First-principles data

ScAlCO (P6₃mc), (112̄0) surface plane, ScAlCO termination above ScAlCO, from the bulk band edges by r2SCAN → surface ionization energy 4.24 eV
Bi₂NiTiO₆ (R3), (112̄0) surface plane, O termination above a half-occupied layer of O and O, from the bulk band edges by r2SCAN+U → surface ionization energy 6.17 eV
NaCuHf₂Se₅ (Cmcm), (010) surface plane by r2SCAN+rVV10 → surface ionization energy 4.09 eV
Sr2VO4 (Pna21), (100) surface, ending in O over SrO, from the bulk band edges by HSE06 (remark: The ionisation energy lies outside the usual range, so it may be wrong) → surface ionization energy 4.22 eV
In₂AlP₃ (I4̄m2), (100) surface plane, In₂AlP₃ termination above In₂AlP₃, from the bulk band edges by HSE06 → surface ionization energy 5.73 eV
ZnBeTe₂ (I4̄2d), (110) surface plane by r2SCAN+rVV10 → surface ionization energy 5.47 eV
orthorhombic strontium stannate (Pnma), (001) surface plane, 2 O termination above O, from the bulk band edges by r2SCAN → surface ionization energy 6.65 eV; vs expt.: SrSnO3 (Pnma): surface ionisation energy = 8.024 eV (film, 11 nm, in situ UPS)
RbCrV₂O₇ (P2/c), (112̄) surface plane, a half-occupied layer of O termination above a half-occupied layer of O and O, from the bulk band edges by r2SCAN+U → surface ionization energy 6.59 eV
LiBrF₄ (P4/nmm), (001) surface plane by r2SCAN+rVV10 → surface ionization energy 7.78 eV
Al₄CON₂ (I4̄2m), (101) surface plane, a half-occupied layer of O termination above Al, from the bulk band edges by r2SCAN → surface ionization energy 5.46 eV
potassium μ-oxo-bis(pentachlororuthenate(IV)) (I4/mmm), (101) surface plane, a half-occupied layer of K termination above 2 Cl, from the bulk band edges by r2SCAN+rVV10 → surface ionization energy 5.63 eV
Hf₃TiO₈ (I4̄2m), (112) surface plane, 2 O termination above O, from the bulk band edges by HSE06 → surface ionization energy 8.41 eV
perovskite SrHfS3 (Pnma), (001) surface, ending in 2 S over S, from the bulk band edges by HSE06 → surface ionization energy 6.50 eV
monoclinic indium monoselenide (C2/m), (001) surface plane, Se termination above In, from the bulk band edges by r2SCAN+rVV10 → surface ionization energy 5.50 eV
3C-silicon carbide (F4̄3m), (100) surface plane, C termination above Si, from the bulk band edges by r2SCAN → surface ionization energy 5.84 eV; vs expt.: SiC (cubic, F-43m): surface ionisation energy = 7 eV (photoemission threshold)
Ca₃CoIrO₆ (R3̄c), (112̄0) surface plane, 2 Ca termination above 2 O, from the bulk band edges by r2SCAN → surface ionization energy 3.02 eV
BiScO₄ (Cmmm), (100) surface plane, O termination above BiScO₂, from the bulk band edges by HSE06 → surface ionization energy 8.71 eV
Mg₄CdTe₅ (P3m1), (112̄0) surface plane, Mg₄CdTe₅ termination above Mg₄CdTe₅, from the bulk band edges by r2SCAN+rVV10 → surface ionization energy 5.76 eV
KTlI₂ (R3̄m), (112̄0) surface plane, d_slab = 4.9 Å by r2SCAN → surface ionization energy 5.68 eV
NiFeO(PO₄) (Pnma), (010) surface plane, a half-occupied layer of Ni termination above O, from the bulk band edges by r2SCAN+U → surface ionization energy 6.95 eV
Mg₂Cd₂TeSe₃ (C2), (101) surface plane, Mg termination above Cd₂TeSe₃, from the bulk band edges by HSE06 → surface ionization energy 6.40 eV
Ba3Se4I2 (C2/c), (11-1) surface, ending in I over Ba, from the bulk band edges by r2SCAN+rVV10 → surface ionization energy 4.96 eV
alpha-uranium oxytetrafluoride, (112̄0) surface plane, F termination above UOF₂, from the bulk band edges by r2SCAN → surface ionization energy 10.39 eV
tuite (tricalcium phosphate), (0001) surface plane, Ca termination above 3 O, from the bulk band edges by HSE06 → surface ionization energy 5.61 eV
In₂SiF₆ (Fmmm), (001) surface plane, In termination above 2 F, from the bulk band edges by HSE06 → surface ionization energy 5.50 eV
KLi2BO3 (Pnma), (011) surface, ending in K over Li and O, from the bulk band edges by r2SCAN → surface ionization energy 2.82 eV
Zn₃BeTe₄ (I4̄2m), (001) surface plane, a half-occupied layer of Zn termination above 2 Te, from the bulk band edges by r2SCAN+rVV10 → surface ionization energy 5.13 eV
Ba₃YScS₆ (R3̄c), (112̄0) surface plane, 2 Ba termination above 2 S, from the bulk band edges by HSE06 → surface ionization energy 4.61 eV
TiRuTe (F4̄3m), (110) surface plane by r2SCAN+rVV10 → surface ionization energy 4.17 eV
Zr4O5N2 (C2/m), (001) surface by PBEsol → surface ionization energy 5.92 eV
Ga₄As₃P (P4̄3m), (210) surface plane, a half-occupied layer of As termination above 2 Ga, from the bulk band edges by HSE06 → surface ionization energy 5.36 eV
NiTi₂O₅ (Cmcm), (001) surface plane, NiO termination above O, from the bulk band edges by HSE06 → surface ionization energy 5.88 eV